First-principles data

We ran r²SCAN+U+rVV10 on ferrous aluminate in I4₁/amd, no. 141 and found that its bulk modulus K is 209 GPa. Experimentally, FeAl2O4 (normal spinel, Fd-3m) has a bulk modulus of 193.9 GPa (literature compression study).
We ran r²SCAN+rVV10 on GaSeS in P1 and found that its E_above_hull is 92 meV per atom, its cohesive energy is 3.49 eV per atom and its density ρ is 4.30 g/cc.
We ran DFT-r2SCAN on Ag₆(BO₄)(SO₄) in I4₁/amd, no. 141 and found that its atomic volume is 12.6 Å³/atom.
When NdAuIn in P6̄2m, no. 189 is calculated with DFT-r2SCAN, the mean Bader atomic volume of neodymium is 20.8 Å³, the mean Bader atomic volume of gold is 28.5 Å³ and the mean Bader atomic volume of indium is 23.7 Å³.
We ran r²SCAN+rVV10 on the (010) surface of C₁₄H₂₈Cu₂O₂₀ in P1̄, no. 2 (terminated by H (out of HO), with H, H (out of H₂O), HO (out of H₂O), O (out of HO) and H beneath) and found that its sphere-integrated magnetisation of the outermost copper atoms is 0.72 μB.
When AuSn₂Sb₂ in Pbam, no. 55 is calculated with r²SCAN+rVV10, the orbital-resolved DOS at E_F for Au 5d (eV⁻¹ per Au atom) is 0.11, the orbital-resolved DOS at E_F for Sn 5s (eV⁻¹ per Sn atom) is 0.069, the orbital-resolved DOS at E_F for Sn 5p (eV⁻¹ per Sn atom) is 0.40, the orbital-resolved DOS at E_F for Sb 5s (eV⁻¹ per Sb atom) is 0.044 and the orbital-resolved DOS at E_F for Sb 5p (eV⁻¹ per Sb atom) is 0.44.
When As2Te2Se in R-3m is calculated with r²SCAN+rVV10 (remark: without LO-TO splitting), the highest phonon wavenumber at q = 0 (without LO–TO splitting) is 224 cm⁻¹.
When Ba₂GeS₂Se₂ in P2₁/m, no. 11 is calculated with DFT-PBEsol, the atomic volume is 28.2 Å³/atom.
We ran DFT-r2SCAN on MgAg₂SnSe₄ in P4̄2m, no. 111 and found that its density ρ is 5.113 g/cc, its average nearest-neighbor distance is 2.589 Å, its lattice parameter along the a axis is 5.933 Å, its c is 6.225 Å and its mean bond length between the Se site and its 4 nearest neighbours is 2.612 Å.
When Ga2SnGeS6 in Fdd2 is calculated with r²SCAN+rVV10, the electron band mass is 0.57 m0.
When Y₄Ag₃In₂ in C2/m, no. 12 is calculated with DFT-r2SCAN, the stiffness coefficient c46 is -0.6 GPa.
When V₄GeAsN₂ in P6̄m2, no. 187 is calculated with DFT-r2SCAN, the EFG tensor eigenvalue V_zz for Ge is -19.7 ×10²¹ V/m², the asymmetry parameter of the electric field gradient at Ge is 0.00, the absolute value of the nuclear quadrupole coupling constant of germanium is 93.2 MHz, the highest NQR transition frequency for Ge is 15.5 MHz, the EFG tensor eigenvalue V_zz for As is -11.9 ×10²¹ V/m² and the asymmetry parameter of the electric field gradient at As is 0.00.
We ran DFT-r2SCAN on ScCo₂NiC in P4/mmm, no. 123 and found that its number of electrons in occupied 2p states per C atom is 3.7 and its E_F-referenced center of mass of the occupied C 2p partial DOS is -5.43 eV.
When a neutral tin self-interstitial in PdAg₅Sn₂ in P3m1, no. 156 (32-atom cell, chemical potentials of the pure elements) is calculated with PET-OMAD-S (machine-learned potential) (remark: doubtful: the cell, or its vacuum, may be too small for this result), the formation enthalpy is 1.55 eV.
We ran HISS+SOC on In7N3Sb4 in R3 (at 2 GPa) and found that its atomic volume is 23.4 Å³/atom.
When Ca₅MgZn in P4/mmm, no. 123 is calculated with DFT-r2SCAN, the reflectance at a wavelength of 450 nm is 54 %, the reflectance at a wavelength of 550 nm is 67 %, the reflectance at a wavelength of 633 nm is 72 % and the reflectance at a wavelength of 650 nm is 72 %.